Calculated properties

* CoIrPd8 [Cmmm]: r2SCAN meta-GGA calculated E_g 0.00 eV
* PtAuCl4 [P-1]: r2SCAN+rVV10 calculated E_g 0.45 eV
* Aurivillius-phase La2Bi2Ti3O12: HSE06 hybrid DFT calculated E_g 3.62 eV
* Zr3V2CN4 [P3m1]: DFT (PBEsol) calculated E_g 0.00 eV
* Hf3Rh4In [R-3m]: r2SCAN meta-GGA calculated E_g 0.00 eV
* MgRh4CoGa2 [P4/mmm], +1.2% shear strain between [001] and [110]: HISS calculated E_g 0.00 eV
* CaCoRuGe2 [I-4m2]: SCAN+rVV10 calculated E_g 0.00 eV
* tetragonal ZrOS [P4/nmm]: HSE06 hybrid DFT calculated E_g 1.55 eV
* C6H8O4 [P-1]: r2SCAN+rVV10 calculated E_g 3.42 eV
* Ca5V3O12Cl [P63/m]: HSE06 hybrid DFT calculated E_g 5.39 eV
* ScPtAuCu [Pmmm], +2.25% biaxial strain in the (001) plane: LAK calculated E_g 0.00 eV
* Ba3Zr2O7 [I4/mmm]: r2SCAN+rVV10 calculated E_g 3.72 eV
* Zn2Sn2BiP2As [C2]: HISS calculated E_g 0.88 eV
* SrMg2N2 [P-3m1]: HSE06 hybrid DFT calculated E_g 2.92 eV
* ZnTa2O6 [P42/mnm], (001) surface, 9.2 Å film: HSE06 hybrid DFT calculated E_g 4.60 eV [lab value: bulk ZnTa2O6 (Pbcn): band gap 4.36 eV]
* Li2Ca6Sc4O11 [R-3m]: DFT (PBEsol) calculated E_g 0.00 eV
* NaTl2TiF6 [I4/mmm]: HSE06 hybrid DFT calculated E_g 2.59 eV
* Ta3TiCN3 [P4mm]: HSE06 hybrid DFT calculated E_g 0.00 eV
* MgRh2 [P6_3/mmc], (10-10) surface, 13.2 Å film: HSE12 calculated E_g 0.00 eV
* MoPd2Au2 [P-3m1], (10-10) surface, 9.7 Å film: vdW-DF3-opt2 calculated E_g 0.00 eV
* TlPbVCl6 [P312]: r2SCAN+U+rVV10 calculated E_g 1.16 eV
* CrTiGeO6 [P4_2nm]: HSE06 hybrid DFT calculated E_g 1.90 eV
* 4H-SnS2, +1.12% shear strain between [1-100] and [0001]: rev-vdW-DF2 calculated E_g 0.98 eV [lab value: unstrained SnS2 (4-layer polytype, P63mc): band gap 2.22 eV (optical absorption)]
* AuScO2 [R-3m]: HSE06 hybrid DFT calculated E_g 2.95 eV